First-principles data

Mg2Ir5GaB2 in P4/mbm by r2SCAN meta-GGA -> interband ε2 (3 eV) 12, interband ε2 (5 eV) 9.8
Ga4Al3P3As4 in Imm2 by SevenNet-0 (machine-learned potential) -> bulk modulus 71 GPa
In4Al2Sb3As3 in P3m1 by PET-MAD-S 1.6 (machine-learned potential) -> bulk modulus 52 GPa
pyrite-type ruthenium ditelluride, arsenic replacing tellurium (As_Te) by r2SCAN with HSE06 band edges -> transition level above valence band (+1/-1) 0.49 eV, transition level below conduction band (+1/-1) 0.25 eV
CaAu3Si in P4/nmm by r2SCAN meta-GGA -> states at the Fermi level 0.41 per eV per atom
SrCrAsO6 in P312 by HSE06 hybrid DFT -> calculated band gap 2.2 eV
KNaLaNbO5 in P4/nmm by r2SCAN meta-GGA -> volume 15 Å³ per atom; vs experimental value: volume 15.55 Å³/atom (diffraction)
chalcopyrite CdSiSb2, missing cadmium atom (v_Cd), in the growth that favours it most by r2SCAN+rVV10 with HSE06 band edges -> formation energy with Fermi level in mid gap 0.69 eV
KAgO in I4/mmm by r2SCAN meta-GGA -> field gradient Vzz (O) -8.53 ×10²¹ V/m², field gradient's asymmetry (O) 0.03, quadrupole coupling size (O) 5.28 MHz, highest NQR line (O) 1.58 MHz
Ca3AgHf3F20 in P63/m by r2SCAN, with HSE06's ε∞ -> highest vibration at Γ, with the longitudinal shift 635 cm⁻¹
LiBa2CuP2 in P-6m2 by r2SCAN meta-GGA -> volume 24 Å³ per atom
VMnIrNi in Pmmm, -2% uniaxial strain along [100] by DFT (PBEsol) (remark: doubtful) -> lowest optical phonon at the zone centre (negative if imaginary) 150.6 cm⁻¹